DFT results

r2SCAN run on Al2NiCr [No. 123] finished: CIELAB lightness L* = 77, CIE a* = -1, b* = 5, CIELAB chroma C* = 5
HSE06 run on ErAs [No. 225], CB electrons finished: thermoelectric power (TEP) at 900 K with doping of 1e+18 per cubic centimetre = -14 μV K⁻¹, thermoelectric power (TEP) at 900 K with doping of 1e+19 per cubic centimetre = -15 μV K⁻¹, thermoelectric power (TEP) at 900 K with doping of 1e+20 per cubic centimetre = -18 μV K⁻¹, thermoelectric power (TEP) at 900 K with doping of 1e+21 per cubic centimetre = -37 μV K⁻¹
a photodiode's simulation (drift-diffusion, with HSE06's gap and AMSET on r2SCAN's bands) run on GaInAg2O4 [No. 12], wavelength: 355, thickness: 2000, diameter: 80, bias: 5, gap: HSE06, bands: semilocal finished: photodiode 3 dB bandwidth = 4.21 GHz, quantum efficiency at a wavelength of 355 nm = 89 %, product of 3 dB bandwidth and QE = 3.74 GHz, saturation current density J_sat = 520.6 A/cm²
HSE06 run on ZnCdCs2F6 [No. 225] finished: lowest zone-centre optic mode frequency (negative when imaginary) = 81.14 1/cm
r2SCAN run on Sn3Rh4Y2 [No. 64] finished: electron occupation of the 5p subshell per tin atom = 2.7, EF-referenced center of mass of the occupied Sn 5p partial DOS = -3.56 eV
r2SCAN run on InNaLi2Cl6 [No. 146], -0.8% biaxial strain in the (10-10) plane (remark: without LO-TO splitting) finished: highest phonon wavenumber at q = 0 (without LO–TO splitting) = 287 1/cm
r2SCAN+rVV10 run on MgLa3Ba3Te8 [No. 166] finished: La quadrupolar coupling constant CQ (absolute value) = 16.2 MHz, frequency of the uppermost La NQR line = 3.17 MHz, main component Vzz of the EFG tensor at Mg = -0.01 ×10²¹ V/m²
r2SCAN run on MoTiB(101) slab [No. 63] finished: electron work function = 4.50 eV
HISS+SOC run on Al7As2Sb5 [No. 160] finished: calculated band gap = 1.19 eV
r2SCAN run on Co12Ca2P7 [No. 174], neutral P monovacancy, site 1e at 2/3 1/3 0, P-rich finished: defect formation enthalpy ΔHf = 2.86 eV
r2SCAN run on TiTaFe2 [Fm-3m] finished: bulk modulus B = 172 GPa
optPBE-vdW run on Cu4La2P3 [No. 119] finished: mean density of states in a window of roughly ±0.4 eV centred on EF = 0.467 states/eV per atom
PBEsol run on orthorhombic LaScO3 [Pnma], +1.6% biaxial strain in the (001) plane finished: lowest zone-centre optic mode frequency (negative when imaginary) = 89.19 1/cm, average electronic part of the relative permittivity = 5.060, directionally averaged long-wavelength refractive index = 2.249 [experiment: LaScO3 (Pnma): refractive index = 2.15 (film, ellipsometry at 400 nm)]
r2SCAN+rVV10 run on BiNaSe2 [No. 227] finished: total magnetic moment per atom = 0.00 Bohr magnetons per atom
HSE06 run on LiVCoGa [F-43m] finished: calculated band gap = 1.35 eV
r2SCAN run on CaSc4O6 [C2/m], (111) surface finished: γ_surf = 1.42 J/m2
vdW-DF3-opt2 run on ThOSe [No. 129] finished: ΔEf = -3.08 eV atom⁻¹
r2SCAN+rVV10 run on P63/mmc AuSn(10-11) on Pnma Ru2Si(010) finished: work per unit area to separate the interface into two free surfaces = 2.52 J/m2, shortest film–substrate distance = 2.50 Å, V_CPD = -0.564 eV
r2SCAN run on CaGeAs [No. 129] finished: electron occupation of the 4s subshell per germanium atom = 1.6, EF-referenced center of mass of the occupied Ge 4s partial DOS = -8.21 eV, electron occupation of the 4p subshell per germanium atom = 2.6, electron occupation of the 4s subshell per arsenic atom = 1.7, EF-referenced center of mass of the occupied As 4s partial DOS = -10.55 eV, electron occupation of the 4p subshell per arsenic atom = 4.4
r2SCAN run on Al4PtIrBa2 [No. 38] finished: electron occupation of the 3p subshell per aluminum atom = 2.4, EF-referenced center of mass of the occupied Al 3p partial DOS = -2.96 eV
HSE06 run on EuCa2SbO6 [No. 7] finished: calculated band gap = 3.15 eV
r2SCAN with HSE06 band edges run on Ga3InN4 [No. 215], Sn on the In site, in equilibrium with the phases into which the crystal would decompose (remark: further charges may be stable) finished: formation energy (EF = Eg/2) = -0.56 eV
PET-OMAD-S (machine-learned potential) run on LaY3Se6 [Fdd2] finished: bulk modulus B = 36 GPa
r2SCAN run on Nb9Ni2S6 [No. 189] finished: abs. cross section per particle volume (small sphere in water, 400–700 nm) = 13 μm²/μm³, abs. cross section per particle volume (small sphere in water, 700–1350 nm) = 4.3 μm²/μm³
HSE06 run on Zn2Zr3O8 [C2/m] finished: calculated smallest direct gap = 5.165 eV
r2SCAN+U+rVV10 run on CuOHCl [No. 14] finished: ΘCW = -56 K
r2SCANh run on TiPoO4 [No. 18] finished: ΔEf = -2.08 eV atom⁻¹
HSE06 run on C8H14O12Zn [P-1] finished: calculated direct band gap = 4.52 eV, calculated electronic band gap Eg with SOC included = 4.38 eV
r2SCAN+rVV10 run on ZnGeSiO5 [No. 13] finished: total magnetic moment per atom = 0.00 Bohr magnetons per atom
r2SCAN run on Sc5SiS5(20-1) slab [No. 12], outermost layer Sc3SiS2, subsurface Sc2S3 finished: electron work function = 3.76 eV
HSE06 run on SrN2O6 [No. 205] finished: optical permittivity ε_opt = 2.42, real part of the refractive index = 1.56, birefringence δ = 0.000, sub-bandgap reflectance = 0.047, αe = 8.98 Å³ per formula unit [experiment: electronic permittivity = 2.46, refractive index = 1.567 (cubic, at 589 nm)]
r2SCAN+rVV10 run on CaLa5Se6 [C2/m] finished: real relative permittivity (n² − k²) at 633 nm = 0.06, imaginary part of the relative permittivity at 633 nm = 2.5